Computed values

At the PBE0 level, BaMgF$_4$ (Cmc2$_1$) shows a lattice constant a of 4.114 Å, a lattice constant b of 14.694 Å and a lattice constant c of 5.857 Å. Experimentally, it has a = 4.127, b = 14.514, c = 5.82 Å (250 K, diffraction, on the paper's own axes).
At the r²SCAN+U level, Fe$_2$P$_2$O$_7$ (C2/m) shows a field gradient Vzz (Fe) of 14.6 ×10²¹ V/m², a field gradient's asymmetry (Fe) of 0.15, a field gradient Vzz (P) of 5.35 ×10²¹ V/m² and a field gradient's asymmetry (P) of 0.16.
According to r²SCAN, Ag$_2$GeAsSe$_4$ (P1) has a resistivity times mean free path along worst axis of 42.6 ×10⁻¹⁶ Ω m².
At the r²SCAN level, Hf$_3$Ti$_3$In$_2$ (Immm) shows a nearest neighbours (Hf–Ti) of 3.01 Å and a nearest neighbours (In–In) of 3.01 Å.
According to r²SCAN, LiPdIrF$_6$ (P-31c) has a Neel temperature of 75 K, a mean field temperature of 90 K, a Curie Weiss temperature of -58 K, a magnon bandwidth of 25 meV, a fastest magnon speed of 14 km/s and a slowest magnon speed of 11 km/s.
According to BLYP, a neutral Bi vacancy (VBi) in Ba$_2$CuBiO$_6$ (I4/mmm) (40-atom supercell) (remark: doubtful: the moment doesn't fit the electron count, so bands are partly filled on this k-mesh) has a net spin moment of the cell of 2.478 μB and a largest spin moment on one atom of 0.322 μB.
At the HSE06 level, LiPa$_3$O$_8$ (Pm-3m) shows a net moment of 0.00 μB/atom.
According to r²SCAN+rVV10, Li3LaTe3 (R-3) has a vibrational free energy (50 K) of 31 meV/atom, a vibrational free energy (100 K) of 26 meV/atom, a vibrational free energy (200 K) of 4 meV/atom, a vibrational free energy (298 K) of -29 meV/atom, a vibrational free energy (600 K) of -170 meV/atom and a vibrational free energy (1000 K) of -418 meV/atom.
According to r²SCAN, HgP$_2$ (P4$_3$2$_1$2) has an energy of formation of -0.01 eV/atom.
According to HSE06 + spin-orbit coupling, orthorhombic Bi2Se3 (Pnma) has a undoped carriers of each sign (600 K) of 1.1e+16 per cm³ and a undoped carriers of each sign (900 K) of 5.3e+17 per cm³.
At the r²SCAN + spin-orbit coupling level, Zr$_3$Pd$_4$Bi$_2$Sb$_2$ (I-42m) (remark: The undoped crystal's own electrons and holes change the coefficient by 10 μV/K or more up to 10¹⁸ per cm³ at 600 K and up to 10¹⁹ at 900 K, and the second set's often at heavier doping and lower temperature too. Those values, of which some even have their sign reversed, hang on the gap, and on giving electrons and holes the same relaxation time. HSE06 gives these bands a gap of 0.58 eV) shows a undoped carriers of each sign (300 K) of 1.6e+15 per cm³, a undoped carriers of each sign (600 K) of 5.6e+17 per cm³ and a undoped carriers of each sign (900 K) of 6.3e+18 per cm³.
At the r²SCAN level, S substituting for N (site 2 of 3) in Hf3Zr4N7 (R3) (1 in 14) (remark: doubtful) shows a substitution energy of 2.44 eV.
At the r²SCAN+U level, Nb3VO8 (Cm) shows a magnetisation of 0.22 T and a spin polarisation at Fermi level of 49 %.
At the r²SCAN+rVV10 level, K2InPuCl8 (P2/m) shows an energy above hull of 83 meV/atom, a cohesive energy of 3.60 eV/atom, a density of 3.29 g/cm³ and a formation energy with spin-orbit coupling of -2.033 eV/atom.
At the r²SCAN level, Nb$_8$W$_2$Mo (C2/m) shows a states at the Fermi level per eV per atom of its element (Nb 4d) of 0.85, a states at the Fermi level per eV per atom of its element (W 5d) of 0.64 and a states at the Fermi level per eV per atom of its element (Mo 4d) of 0.61.
At the PBEsol level, Ca$_2$Au$_2$PSb (P3m1) (pressurized to 2 GPa) shows a density of states within about 0.2 eV of the Fermi level of 0.079 states/eV per atom.